rhombohedral Ca2Ge2Zn15 (space group #166) | r²SCAN | density 6.52 g/cm³ | energy above competing phases 71 meV/atom | cohesive energy 1.96 eV/atom | states at Fermi level 0.24 per eV per atom
orthorhombic NiRe (space group #51) | GGA-PBE | formation energy -0.03 eV per atom
orthorhombic F4Re (space group #43) | r²SCAN | volume 13.5 Å³ per atom
orthorhombic IrSSb (space group #31) | LDA | volume 18.7 Å³ per atom; vs lab value: IrSSb (Pca21): volume 18.23 Å³/atom (diffraction)
tetragonal FSnY (space group #129) | GGA-PBEsol | volume 21.4 Å³ per atom
trigonal AsLu2Se2Tl (space group #164) | HSE | calculated band gap 0.75 eV
W2Ag (space group P-3m1) | r²SCAN | resistivity times mean free path, ρλ (in the basal plane) 9.319 10⁻¹⁶ Ω m² | resistivity times mean free path, ρλ (along c) 7.812 10⁻¹⁶ Ω m²
Ge (space group P6/mmm) | r²SCAN | density 6.46 g/cm³ | energy above competing phases 387 meV/atom | cohesive energy 3.49 eV/atom | states at Fermi level 0.39 per eV per atom; vs lab value: Ge (diamond, Fd-3m): density 5.36 g/cm³ (293 K), cohesive energy 3.88 eV per atom (0 K)